Computed values

With Eliashberg theory (on r²SCAN's linear response, with PBEsol's spin-orbit correction), we obtain for PdBi2 (space group I4/mcm, no. 140) (spin-orbit: if heavy) a superconducting transition temperature from isotropic Eliashberg theory of 4.4 K, an anisotropic Migdal–Eliashberg critical temperature T_c (r²SCAN, SOC-corrected where applicable) of 4.5 K, a λ of 1.00, a r2SCAN logarithmically averaged phonon energy ħω_log, with the spin-orbit coupling correction if any of 6.4 meV, a Sommerfeld coefficient γ (r2SCAN, SOC-corrected where applicable) of 6.70 mJ/(mol K²) and a defect-free London length λ_L calculated with r2SCAN, including the spin-orbit correction if any of 70 nm. In experiments on PdBi2 (monoclinic, α), the superconducting temperature is 1.7 K. In experiments on PdBi2 (alpha, monoclinic centrosymmetric, C2/m), the electron–phonon coupling constant is 0.54 (single crystal, by McMillan's formula, heat capacity with McMillan analysis). In experiments on PdBi2 (β, I4/mmm), the Sommerfeld coefficient is 7.56 mJ/(mol K²) (single crystal, specific heat).